In₃TlI₂Br₂ (space group Pmm2, orthorhombic) / HSE06 / calculated smallest valence-to-conduction band separation at the same k-point: 1.76 eV
ordered Hg₀.₇₅Cd₀.₂₅ (space group P6₃/m, hexagonal) / r2SCAN / density: 11.80 g/cm³ / E_coh: 0.59 eV/atom / electronic density of states at the Fermi level N(E_F): 0.299 per eV per atom
rubidium iron molybdenum fluoride RbFeMoF₆ (space group I-4m2, tetragonal) / r2SCAN+U / density: 4.08 g/cm³ / formation energy ΔE_cp relative to the most competing phases: 14 meV/atom
titanium antimonide Ti₃Sb (space group Pm-3n, cubic), double counting: fixed, kelvin: 600 / PBEsol+DMFT at 600 K with a fixed double counting, paramagnetic / paramagnetic DMFT band gap: 0.0 eV / correlation-induced mass enhancement calculated with DMFT: 1.3 / DMFT Sommerfeld coefficient per mole of formula units: 23.2 mJ/(mol K²) / DMFT long-time local moment along one axis in the paramagnetic state, maximum over sites: 0.3 μB / maximum root-mean-square z component of the instantaneous local moment in DMFT: 1.70 μB [observed: Ti3Sb (A15, Pm-3n): band gap 0 eV (a metal, no gap)]
manganese telluride MnTe (space group Cm, monoclinic) / r2SCAN / density: 5.38 g/cm³ / E_coh: 3.25 eV/atom [observed: MnTe (P63/mmc): cohesive energy 585 kJ/mol (heats of formation); MnTe (hexagonal, P63/mmc): density 6 g/cm³ (298 K)]
fluorite-type CoSi₂(111) slab (space group Fm-3m, cubic), film thickness 6.1 Å / PBEsol / DOS near E_F (about ±0.2 eV): 0.556 states/eV per atom
SmAgTiO4 (space group P-421m) / r2SCAN / volume: 12.8 Å^3/atom
lithium vanadium oxide LiV₃O₄ (space group Pm-3m, cubic) / r2SCAN+U / maximum on-site magnetic moment: 1.96 μB / μ_0M: 0.00 T / unsigned degree of spin polarisation at E_F: 0.0 % / energy advantage of parallel spin alignment over the best alternative arrangement: -254.1 meV per magnetic atom
fcc Zr / PBEsol / B_0: 96 GPa [observed: Zr (hexagonal, P63/mmc): bulk modulus 91 GPa]
calcium molybdenum tungsten oxide Ca₂MoWO₈ (space group I-4, tetragonal) / PBE (remark: doubtful) / conduction-band effective mass: 3.72 m0
K2Si4O9 (space group P-3) / r2SCAN / volume: 16.1 Å^3/atom [observed: K2Si4O9 (P63/m): volume 12.00 Å³/atom (diffraction)]
rutile SnO₂ (space group P4₂/mnm, tetragonal) / HSE06 / bulk modulus calculated with the HSE06 hybrid functional: 211 GPa / modulus of rigidity from HSE06: 101 GPa / Young's modulus calculated with HSE06: 262 GPa [observed: bulk modulus 205 GPa, shear modulus 101.7 GPa, Young's modulus 230 GPa (typical, dense ceramic)]
ZnI2 (space group P42/nmc), sheet, 2 layers / r2SCAN+D3(BJ) / CBM depth below vacuum: 3.14 eV
B2 LuMg (space group Pm-3m) / PET-OMAD-S (machine-learned potential) / volume: 24.6 Å^3/atom [observed: volume 25.89 Å³/atom (diffraction)]
Cd5STe4 (space group R3m) / PBE / calculated lowest direct bandgap: 0.354 eV
wurtzite MgSe (space group P63mc) / GLLB-SC / m_h* (harmonic average over directions): 0.614 m0
Al₃SbAs₂ (space group P3m1, trigonal) / RPBE / calculated lowest direct bandgap: 0.739 eV
CaCN2 (space group R-3m), -0.75% biaxial strain in the (0001) plane / WC / lowest optical-branch frequency at the BZ center (negative for an imaginary mode): 258.2 cm⁻¹
ZrSBr (space group Pmmn, orthorhombic) / rev-vdW-DF2 / density: 4.67 g/cm³ / formation energy ΔE_cp relative to the most competing phases: -2 meV/atom / electronic density of states at the Fermi level N(E_F): 0.39 per eV per atom
α-CsCl (space group Pm-3m) / PBEsol0 / calculated energy band gap: 7.27 eV [observed: band gap 8.3 eV (CsCl type, mostly low-temperature values)]
Na2Pd3In (space group R-3m) / r2SCAN / density: 6.93 g/cm³ / formation energy ΔE_cp relative to the most competing phases: -38 meV/atom / E_coh: 3.18 eV/atom / electronic density of states at the Fermi level N(E_F): 0.34 per eV per atom
intermetallic CaSn (space group P4/mmm, tetragonal) / r2SCAN / planar-surface α_s: 37 % / localised surface plasmon Q factor (−ε_1/ε_2) for 532 nm light: 0.23 / reflectivity at 532 nm: 51 % / T_vis (daylight, 10 nm thick film): 51 % / ΔR between polarizations at 532 nm: 25 points
bismuth mercury telluride Bi₂Hg₆Te₉ (space group Cm, monoclinic) / r2SCAN+D4 / density: 7.71 g/cm³
SOCl2 (space group P21/c) / r2SCAN+D4 / density: 2.08 g/cm³ / formation energy ΔE_cp relative to the most competing phases: -45 meV/atom